Compound; Space group; System; Functional; Remark; net magnetic moment μ [μB per atom]; expt.
AlMnSb2O8; Cmmm; on the lattice of CrMnSb2O8; r2SCAN; -; 0.33; -
TaAs2S2; R-3m; -; r2SCAN+rVV10; -; 0.00; -
OsCoCe; Imma; -; r2SCAN; -; 0.25; -
Pt14RhNb; P4/mmm; -; r2SCAN; -; 0.07; -
ZrTiAu6; C2/m; -; r2SCAN; -; 0.00; -
YCoSn; Pnma; -; r2SCAN; -; 0.00; -
Lu2Te3; C2/m; -; r2SCAN+rVV10; -; 0.00; -
Cr7PrBa8F40; P1; -; r2SCAN+U; "4f moments left out; the magnetic order is undecided"; 0.05; -
AgMoAsS; R3m; -; r2SCANh; -; 0.00; -
InBa2SbO6; Fm-3m; -; HSE06; -; 0.00; -
MgCuF5; P2_1/c; -; r2SCAN; -; 0.00; -
Ba3YU2O9; Cm; -; r2SCAN+U; -; 0.00; -
Li2GeIrO6; R3; -; r2SCAN; the magnetic order is undecided; 0.00; -
ZrS5; Cmcm; -; rev-vdW-DF2; -; 0.00; -
CrTiAs2; Pmc2_1; -; r2SCAN+SOC; -; 0.70; -
Mn2GdGe2; I4/mmm; -; r2SCAN; -; 0.00; saturation moment per atom = 0.62 μB (tetragonal ThCr2Si2-type, 5 K, vibrating sample magnetometry)
AlCoGeO5; P-1; -; r2SCAN; -; 0.00; -
Gd2Ba3O5Br2; I4/mmm; -; r2SCAN; -; 0.00; -
Mn3O4H2; I2_13; -; r2SCAN+U; -; 0.00; -
Cr2SeS2; Immm; -; r2SCAN; -; 0.00; -
CoFe7; R-3m; -; r2SCAN; -; 2.54; -
Cu2LiAs2; C2/m; -; r2SCAN; -; 0.00; -
Fe2MnGe; F-43m; -; PBEsol+SOC; -; 0.78; Fe2MnGe (hexagonal DO19, P63/mmc): saturation moment per atom = 1.212 μB (5 K, vibrating sample magnetometry)
PdSr6Ba2; Fm-3m; -; r2SCAN; -; 0.08; -
Sm3La; P6_3/mmc; -; r2SCAN; 4f moments left out; 0.00; -
IrRh3Ca2; R-3m; -; r2SCAN; -; 0.12; -
ZrSbSe; C2/m; -; r2SCAN+rVV10; -; 0.00; -
Al5Co4V; P4/mmm; -; r2SCAN; -; 0.00; -
Co2BaSi; P6_3/mmc; under biaxial strain of -3.6% in the (0001) plane; LDA; -; 0.00; -
Mo5N4; P3m1; -; r2SCAN; -; 0.00; -
Ta3FeNi; Cmmm; 1 + 1 superlattice; MS-PBEl; -; 0.35; -
IrRh9Fe2; P4/mmm; -; r2SCAN; -; 0.00; -